DFT results

Calculations on Fm-3m BaF2(111) on Fm-3m TiC(100) with r2SCAN+rVV10 (remark: an idealized interface; this method failed its lab check) yield a relaxed-ion interfacial 1/C of 0.2 m²/F and an EOT increase with ions allowed to relax of 0.1 Å.
With r2SCAN, we obtain for IrNiSc2 (space group P4/mmm) a 3d orbital population per Sc atom (occupied states) of 1.9, an occupied Sc 3d band centre relative to E_F of -2.62 eV, a 3d orbital population per Ni atom (occupied states) of 8.9, an occupied Ni 3d band centre relative to E_F of -1.97 eV, a 5d orbital population per Ir atom (occupied states) of 8.1 and an occupied Ir 5d band centre relative to E_F of -3.13 eV.
With PET-OMat-S (machine-learned potential), we obtain for Co2FeGa (space group Fm-3m) an E_form of -0.22 eV atom⁻¹. Experimentally, Co2FeGa (Fm-3m) has a formation enthalpy of -103.2 kJ/mol (powder, 298 K, high-temperature direct synthesis calorimetry).
With r2SCAN, against HSE06's band edges, we obtain for Si on V's site in alpha-AgVO3 (space group C2/c) a dopant acceptor ionization energy E_A − E_V of 1.04 eV and a deepest defect transition level, from the nearer of the VBM and CBM of 1.04 eV.